DFT results

Hg₂P₄Sr₃ in No. 12 / r²SCAN+rVV10 / E_f: -0.87 eV per atom
zirconium molybdenum phosphate in No. 60 / HSE06 hybrid DFT / E_f: -2.77 eV per atom
Au₂Ba₃I₂O₄Sr in No. 8 / DFT (PBEsol) / E_f: -1.97 eV per atom
C₁₆H₁₈ClN₃O in No. 2 / r²SCAN+rVV10 / E_f: -0.12 eV per atom
Ag₅BiS₃Se in No. 4 / r²SCAN+rVV10 / E_f: -0.19 eV per atom
Al₃Ba₂InSe₄Te₄ in No. 6 / PET-MAD-S 1.6 (machine-learned potential) / E_f: -1.25 eV per atom
CdI₆Mg₂ in No. 12 / rev-vdW-DF2 / E_f: -1.21 eV per atom
Sr2MgRh4Ge3 in P-4m2 / r2SCAN meta-GGA / E_f: -0.74 eV per atom
CdLaNaO₆Te in No. 7 / HSEsol / E_f: -1.96 eV per atom
InN₃Ti₃ in No. 123, no spin / r2SCAN meta-GGA / E_f: -1.46 eV per atom
Ba₃InZn₂ in No. 123 / r2SCAN meta-GGA / E_f: -0.28 eV per atom
ZrN in P-62m / MACE-MPA-0 (machine-learned potential) / E_f: -1.41 eV per atom; vs lab value: ZrN (Fm-3m): formation enthalpy = -87 kcal/mol, or -1.89 eV/atom (298 K)
TiS in I41md / r2SCAN meta-GGA / E_f: -1.64 eV per atom; vs lab value: TiS (P63/mmc): formation enthalpy = -65 kcal/mol (298 K)
chalcopyrite CdGeP2 in I-42d / r2SCAN meta-GGA / E_f: -0.17 eV per atom; vs lab value: formation enthalpy = -97.2 kJ/mol
CsCrAs2O7 in P21/c / r²SCAN+U / E_f: -1.82 eV per atom
AgBr₆Fr₂In in No. 225 / r²SCAN+rVV10 / E_f: -1.35 eV per atom
molybdenum borosilicide in No. 140 / r2SCAN meta-GGA / E_f: -0.42 eV per atom
Ce₃K₄S₈Ti in No. 166 / r²SCAN+rVV10 / E_f: -1.96 eV per atom
Ge₅La₅Ni₂ in No. 12 / r2SCAN meta-GGA / E_f: -0.79 eV per atom
AlAuTa in No. 189 / MS1 / E_f: -0.20 eV per atom
Ni₂Y₃Zn₉ in No. 71 / r2SCAN meta-GGA / E_f: -0.37 eV per atom
Ca4LaMg5 in P4/mmm / r2SCAN meta-GGA / E_f: -0.09 eV per atom
BaPt2CuAgAu in Pma2, 2 + 2 superlattice / HSE06 hybrid DFT / E_f: -0.39 eV per atom
tetradymite-type Sb₂SeTe₂ in No. 166 / vdW-DF3-opt2 / E_f: -0.18 eV per atom
Au2CaSiS4 in Pmn21 / PET-MAD-S 1.6 (machine-learned potential) / E_f: -0.85 eV per atom
Pb₅SSe₂Te₂ in No. 160 / PET-OMat-S (machine-learned potential) / E_f: -0.49 eV per atom
FeO₆PdSr₂ in No. 148 / r2SCAN meta-GGA / E_f: -1.92 eV per atom
NaO₂₅P₂W₇ in No. 1 / r²SCAN+U / E_f: -2.28 eV per atom
ordered W₀.₂₅Mo₀.₇₅N in No. 25 / DFT (PBEsol) / E_f: -0.46 eV per atom
InNb₂Sn in No. 25 / r2SCAN meta-GGA / E_f: -0.04 eV per atom
beta-dibarium titanate / vdW-DF-cx / E_f: -3.17 eV per atom; vs lab value: formation enthalpy = -2243 kJ/mol
Ba₂Te₅Ti₂ in No. 13 / r2SCAN meta-GGA / E_f: -1.36 eV per atom